r2SCAN+rVV10 predicts that zinc-blende ZnTe(110) deposited on CsCl-type TlCl(110) has a work of separation of 0.291 J m⁻², a smallest cross-interface atomic separation of 2.35 Å and an interface dipole potential step ΔV of 0.574 eV.

HSE06 hybrid DFT gives NiBO3 (space group R-3c) a calculated energy gap for one spin direction of 4.35 eV.

SevenNet-0 (machine-learned potential) predicts that ZnHOF (space group R3m) (started as Cm) has a formation energy per atom of -1.65 eV per atom.

r2SCAN meta-GGA gives CaMgZn (space group P4/nmm) a density of states at the Fermi energy of 0.56 per eV per atom.

PET-OMat-S (machine-learned potential) gives stannite Cu2CdSnS4 (space group I-42m) a formation energy per atom of -0.42 eV per atom.

r2SCAN meta-GGA predicts that TaSi7C8 (space group P3m1) has a density of 4.547 g/cm3, a nearest-neighbor distance averaged over all atoms of 1.902 Å, an a-axis lattice constant of 3.108 Å, a c of 20.68 Å and an average distance from the Ta site to its 4 nearest neighbors of 2.066 Å.

a dielectric-dependent hybrid + SOC gives the interface of SrZrO3 with YInO3 on SrZr0.25Sn0.75O3(001) a valence band discontinuity ΔE_v (positive if higher in SrZrO3) of -0.686 eV, a calculated bandgap of SrZrO3 of 5.91 eV and a calculated bandgap of YInO3 of 4.72 eV.

r2SCAN+rVV10 predicts that HgGeSe (space group P3m1) (remark: without LO-TO splitting) has a highest phonon wavenumber at q = 0 (without LO–TO splitting) of 272 1/cm.

r2SCAN+U gives quadruple perovskite CaCu3Mn4O12 (space group Im-3) (at 600 K) a lattice thermal conductivity without isotope scattering of 7.7 W m⁻¹ K⁻¹, an isochoric heat capacity Cv of 4.10 MJ/(m³ K), a specific-heat-weighted anharmonic phonon linewidth in percent of frequency of 2.5 and a cubic anharmonicity of the forces at classical thermal amplitudes as a percentage of the harmonic term of 20.

GW (G0W0@r2SCAN) gives Li3Ba2NbN4 (space group C2/c) a calculated bandgap of 3.64 eV.

r2SCAN + SOC predicts that Mg3O(OH)4 (space group P-3m1) has a valence-band spin splitting Δ_v of 0.00 meV, a valence-band linear Rashba/Dresselhaus spin-splitting coefficient of 0.00 eV Å, a conduction-electron spin splitting of 0.00 meV and a conduction-band spin-splitting coefficient α of 0.00 eV Å.

r2SCAN meta-GGA predicts that AgCd2AlTe4 (space group I-42m) has a clamped-ion permittivity ε_∞ computed with the r2SCAN functional of 7.53.

r2SCAN meta-GGA gives LaYMg2 (space group Fm-3m) a real part of the dielectric function at 633 nm of -2.9 and an ε″(633 nm) of 17.

HSE03 gives AlN (space group F-43m) (+2% (001) biaxial strain) a calculated direct band gap of 5.052 eV. Measurements on AlN (F-43m) find a smallest direct gap of 5.93 eV (film, spectroscopic ellipsometry).

r2SCAN meta-GGA predicts that NpMn2Si2 (space group I4/mmm) has a bare plasma frequency ω_pl of 1.51 eV, a Fermi-surface rms average of v_F of 2.41 ×10⁵ m/s, a figure of merit ρ_0λ of 57.1 ×10⁻¹⁶ Ω m², a lowest Drude plasma frequency of 1.49 eV, a max. plasma freq. of 1.55 eV and a product of bulk resistivity and mean free path (ρ_0λ) along the optimal axis of 55.1 ×10⁻¹⁶ Ω m².

r2SCAN+rVV10 gives CuGaCOCl4 (space group P-1) a C 2p electron count per atom (filled states) of 2.1, an occupied C 2p band center relative to the valence band maximum of -5.88 eV, an O 2p electron count per atom (filled states) of 4.3, an occupied O 2p band center relative to the valence band maximum of -6.29 eV, a Cl 3p electron count per atom (filled states) of 5.4 and an occupied Cl 3p band center relative to the valence band maximum of -2.78 eV.

HSE06 hybrid DFT predicts that MnSe (space group R-3m) has a maximum site-projected spin moment of 4.575 Bohr magnetons.

r2SCAN+rVV10 predicts that ZrGeSeS3 (space group Cmc21) (temp. 600 K) has a phonon frequency below which 50% of the heat is carried of 59 1/cm and a phonon frequency below which 90% of the heat is carried of 137 1/cm.

r2SCAN+rVV10 gives PbTiO3 (space group C2/m) a shear elastic modulus of 38.1 GPa, a Young modulus of 99.9 GPa, a Poisson's ratio ν of 0.31, a density of 7.37 g/cm3, a bulk modulus B of 76.8 GPa and an elastic anisotropy (universal index) of 2.9. When PbTiO3 (P4mm) is measured, the Young's modulus is 81 GPa (298 K) and the bulk modulus is 81.56 GPa. When PbTiO3 (macedonite, tetragonal perovskite, P4mm) is measured, the density is 7.82 g/cm³. When PbTiO3 (perovskite, P4mm) is measured, the Poisson's ratio is 0.2 (ceramic, approximate).

r2SCAN meta-GGA gives Rh5CuIn4 (space group P4/mmm) a V_zz at the Cu nucleus of 2.23 ×10²¹ V/m², an EFG asymmetry parameter η at the Cu site of 0.00, a magnitude of C_Q(Cu) of 11.9 MHz and a highest ν_NQR(Cu) of 5.94 MHz.

r2SCAN meta-GGA gives NiRh3Cd2 (space group R-3m) (remark: −2.51 eV and −2.04 eV on other faces) an energy of adsorption of CO (r²SCAN meta-GGA) of -2.206 eV.

r2SCAN meta-GGA gives SrPdPt2O6 (space group Cmmm) (temp. 600 K) a κ_L of 17 W m⁻¹ K⁻¹, a lattice thermal conductivity without isotope scattering of 17 W m⁻¹ K⁻¹, a lattice contribution to the thermal conductivity with 100 nm grains of 9.9 W m⁻¹ K⁻¹, a lattice thermal diffusivity (D_lat) of 5.5 mm²/s, an isochoric heat capacity Cv of 3.11 MJ/(m³ K) and a specific-heat-weighted anharmonic phonon linewidth in percent of frequency of 1.1.

r2SCAN meta-GGA predicts that ordered CdGe0.5Si0.5P2 (space group I-4) (under 3 GPa pressure) has a lowest zone-centre optic mode frequency (negative when imaginary) of 63.73 1/cm.

r2SCAN+U and HSE06 predicts that MgCoF6 (space group P-31c) has a vibrational frequency with the highest IR intensity of 622 1/cm, an integrated molar absorption coefficient of the strongest IR band of 548 km/mol, a total integrated IR intensity of 2451 km/mol and a highest LO frequency of the IR-active modes of 716 1/cm.